## Nb2Co5Rh (I4/mmm)
PBEsol results
electronic density of states near the Fermi level (within about 0.4 eV): 1.018 states/eV per atom
G_Hill: 147.9 GPa
Young's modulus E in the Hill approximation: 374.0 GPa
highest Gamma-point phonon wavenumber of the calculated cell: 288.1 cm⁻¹
alloy formation enthalpy from the Pm-3m parent compounds NbRh3 and NbCo3: 25.09 meV/atom
νH: 0.264

## Sr2LaCu2GaO7 (Ima2), (310) face, terminated by Cu over Cu and Sr, from the bulk band edges
r²SCAN results
conduction band minimum below the vacuum level: 4.18 eV

## Sc6SbO12 (R-3)
r²SCAN results
cell volume per atom: 11.4 Å³/atom

## La5Pb3As (P63/mcm)
HSE06 results
calculated energy gap including spin-orbit interaction: 0.00 eV

## Nb2Se2S (P21/m)
r²SCAN results
unscreened plasma energy of the conduction electrons: 1.92 eV
smallest principal Drude plasma energy ħω_p: 1.03 eV
energy of the lowest plasmon mode: 21.09 eV
percentage of solar radiation absorbed by an opaque slab: 59 %
daylight transmittance of a 10 nm film: 38 %
width of the hyperbolic frequency range: 0.00 eV

## TiAl3-type VPd3
BLYP results
remark: not the ground state
electronic density of states near the Fermi level (within about 0.2 eV): 0.978 states/eV per atom
Fermi velocity averaged over the Fermi surface: 2.750 10⁵ m/s
spin polarisation near the Fermi level: 48.71 %
largest local spin magnetic moment μ_spin: 1.293 μ_B

## γ-TiAl (P4/mmm)
BEEF-vdW results
lowest zone-centre optic mode frequency (negative when imaginary): 265.0 cm⁻¹

## Gd2SiO5 (C2/c)
r²SCAN shifted to the HSE06 gap results
photon energy at which the direct absorption coefficient reaches 1 μm⁻¹: 6.35 eV
calculated energy difference ΔE (absorption onset minus band gap): 0.04 eV
photon energy at which the direct absorption coefficient reaches 10 μm⁻¹: 6.65 eV
coefficient of direct absorption for 589 nm light: 0.00 per μm
ideal solar conversion efficiency of a 0.5 micron thick PV cell without phonon-assisted absorption: 0.0 %

## ScTi15N8 (Imm2), compare: mixture
RPBE against the same mixture relaxed again results
RPBE reaction energy for formation from the competing phases: 16 meV/atom

## Pb5CdS6 (C2/m)
LDA results
B0: 67 GPa

## La3SbS6 (Cmc21), Sb_{S}, on the 8b lattice site at 0.16, 0.24, 0.78
r²SCAN+rVV10 with HSE06 band edges results
remark: further charges may be stable
no-phonon line energy for hole trapping by the defect in charge state -1: 1.00 eV
structural relaxation energy after a defect of charge -1 captures a hole: 0.48 eV
average phonon energy for hole capture in charge state -1: 20 meV
classical barrier ΔEb for non-radiative hole capture in the -1 charge state: 0.14 eV
PL peak position for radiative hole capture by the -1 charge state: 0.52 eV
full width at half maximum of the emission band at 300 K for hole capture at charge -1: 0.38 eV

## Nb2MoO6 (P42nm)
r²SCAN results
net spin moment: 0.00 μB per atom

## MnBr2 (C2/m)
r²SCAN+D3(BJ) results
mass density: 4.475 g/cm^3
average nearest-neighbour interatomic distance: 2.679 angstrom
lattice parameter a: 6.645 angstrom
cell length b: 3.836 angstrom
lattice parameter c: 6.253 angstrom
angle β between the conventional lattice vectors a and c: 90.15 deg
measured: MnBr2 (P-3m1): density 4.385 g/cm³ (298 K, specific gravity 25/4 C)

## In3AlN4 (Cm)
r²SCAN results
density-of-states mass of conduction electrons: 0.11 m0
Nc at 300 K: 9e+17 per cm³
gap to the next-higher conduction band: 3.01 eV
mh*: 0.94 m0
mh* (DOS): 1.4 m0
effective DOS Nv (T = 300 K): 4e+19 per cm³

## monoclinic HfO2 (P21/c), structure from r2SCAN relaxation
r²SCANh results
calculated smallest direct band-gap energy Eg,dir: 5.54 eV
measured: smallest direct gap 5.61 eV (monoclinic, powder, 300 K, diffuse reflectance)

## GaSnSb (P-3m1)
PBEsol results
lowest zone-centre optic mode frequency (negative when imaginary): 29.20 cm⁻¹